Computed values

Experimentally, MoP2 (Cmc21) has a bulk modulus of 238 GPa (equation-of-state fit to compression data). At the PET-OMAD-S (machine-learned potential) level, MoP2 (space group C2/m) shows a compression modulus of 179 GPa.
According to DFT-PBEsol, RhCu3Ga3 (space group P63/m, hexagonal) has a compression modulus of 152 GPa.
At the PET-OMat-S (machine-learned potential) level, Ba2CaPbSe4 (space group P2/m) shows a compression modulus of 40 GPa.
At the r2SCAN+U level, Zn2CoO4 (space group P4122, tetragonal) shows a compression modulus of 185 GPa.
According to DFT (r2SCAN), Sc4CuAgGa2 (space group R-3m, rhombohedral) has a compression modulus of 90 GPa.
According to DFT (r2SCAN), Ni5B3 (space group I4/mcm, tetragonal) has a compression modulus of 271 GPa.
At the DFT (r2SCAN) level, BaYCuS3 (space group Cmcm, orthorhombic) shows a compression modulus of 58 GPa.
According to r2SCAN+rVV10, KInSe2 (space group C2/c) has a compression modulus of 23 GPa.
According to DFT (r2SCAN), Nd2Cu2Cd (space group Cmmm, orthorhombic) has a compression modulus of 62 GPa.
According to r2SCAN+rVV10, thorium tellurite (Th(TeO3)2) (space group P21/c, monoclinic) has a compression modulus of 46 GPa.
At the DFT (r2SCAN) level, Sc4AgZn3 (space group R-3m, rhombohedral) shows a compression modulus of 84 GPa.
At the PET-OMat-S+D3(BJ) (machine-learned potential) level, AlInN2 (space group P3m1) shows a compression modulus of 156 GPa.